First-principles data

| formula | symmetry | functional | atomic volume [A^3/atom] | lab value |
|---|---|---|---|---|
| Rh3Sn | I4/mmm | DFT-r2SCAN | 15 | - |
| Ti2TaGe2 | Cmmm, no. 65 | DFT-r2SCAN | 16 | - |
| Y4Ni2Ge3Si3 | P6/mmm | DFT-r2SCAN | 19 | - |
| rock-salt NaCl | Fm-3m | DFT-r2SCAN | 22 | volume 21.99 Å³/atom (293 K, diffraction) |
| Tc4RuB2 | C2/c, no. 15 | DFT-r2SCAN | 12 | - |
| YGa2 | P6/mmm, no. 191 | DFT-PBEsol | 20 | volume 21.05 Å³/atom (diffraction) |
| HfSn2SiO8 | Pm, no. 6 | MACE-MPA-0 (machine-learned potential) | 11 | - |
| rock-salt NbC | Fm-3m | DFT-PBE | 11 | volume 11.16 Å³/atom (diffraction) |
| TiNbMoAl5 | P4/mmm, no. 123 | PET-MAD-S 1.6 (machine-learned potential) | 16 | - |
| La2Cu2Al | P4/mbm | DFT-r2SCAN | 23 | - |
| LaF3 | Pnma, no. 62 | DFT-PBE | 15 | LaF3 (P-3c1): volume 13.80 Å³/atom (diffraction) |
| Sc | Im-3m | MS2 | 25 | Sc (P63/mmc): volume 24.97 Å³/atom (diffraction) |